| Crystal | Space group | System | Functional | Bulk modulus B0 [GPa] | measured |
|---|---|---|---|---|---|
| Ge3C | P-4m2 | - | DFT (PBEsol) | 101 | - |
| SrP | P-62m | - | PET-OMAD-S (machine-learned potential) | 46 | - |
| SiSn | P-6m2 | (0001) in-plane biaxial strain of +2.25% | DFT (PBEsol) | 52 | - |
| intermetallic BeZn2Cu3 | P-3m1 | - | DFT (PBEsol) | 143 | - |
| titanium indium nitride (TiInN2) | P4/nmm | SL with (m, n) = (2, 2) | DFT (PBEsol) | 211 | - |
| L10 CuPd | - | - | PET-OMAD-S (machine-learned potential) | 168 | - |
| B2 RhAl | Pm-3m | - | DFT (PBE) | 196 | - |
| intermetallic ZrCo2Be | R-3m | - | DFT (PBE) | 93 | - |
| scandium nickel silicide (ScNi2Si2) | I4/mmm | - | DFT (PBEsol) | 156 | - |
| normal spinel MgAl2O4 | - | - | DFT (PBE) | 181 | bulk modulus 197.4 GPa (293 K, resonant sphere technique) |
| rock-salt LiF | - | - | DFT-LDA | 87 | bulk modulus 67.1 GPa (rocksalt, 293 K) |
| Pd | Fm-3m | - | DFT (PBE) | 168 | bulk modulus 182 GPa (293 K) |
| MnGa2Se4 | I-4 | - | r²SCAN+rVV10 | 42 | bulk modulus 44 GPa (low-pressure tetragonal phase, high-pressure X-ray diffraction) |
| Hg4TeSe3 | P-43m | - | DFT (PBE) | 40 | - |
| PtSbI | F-43m | - | r²SCAN+rVV10 | 29 | - |
| erbium tungsten boride (ErWB2) | Pnma | - | DFT (PBE) | 195 | - |